DFT results

We ran DFT-r2SCAN on orthorhombic BaSr3AsGe3 [Pmm2] (remark: doubtful: the k-mesh, or the interpolation on it, may be too coarse) and found that its volume is 30.3 Å³/atom. When rhombohedral Co2AgSn4 [R-3m] is calculated with DFT-r2SCAN, the volume is 19.5 Å³/atom. When rhombohedral Na3Y3TcO8 [R-3m] is calculated with DFT-r2SCAN, the volume is 14.0 Å³/atom. When IrSn (P63/mmc) at ambient pressure is measured, the volume is 19.05 Å³/atom (diffraction). When NiAs-type IrSn (under 1.5 GPa pressure) is calculated with optB86b-vdW, the volume is 19.4 Å³/atom. When Rb2LiCmCl6 [Fm-3m] is calculated with r²SCAN+rVV10, the volume is 27.8 Å³/atom. When orthorhombic Cd2SnSe2S2 [Fmm2] is calculated with DFT-r2SCAN, the volume is 28.4 Å³/atom. We ran DFT-PBEsol on In3PAs2 [Imm2] and found that its volume is 27.2 Å³/atom. We ran DFT-r2SCAN on tetragonal SrCu2F8 [I-4] and found that its volume is 13.0 Å³/atom. When trigonal TiWP2 [P-3m1] is calculated with DFT-r2SCAN, the volume is 14.7 Å³/atom. In the lab, HfN (Fm-3m) shows a volume of 11.53 Å³/atom (diffraction). We ran DFT-HSE06 on rock-salt HfN [Fm-3m] and found that its volume is 11.5 Å³/atom. When orthorhombic ordered MgS0.5Te0.5 [Pmc21] is calculated with r²SCAN-L, the volume is 27.2 Å³/atom. We ran PET-OMat-S (machine-learned potential) on RhPt4Al5 [P4/mmm] and found that its volume is 14.5 Å³/atom.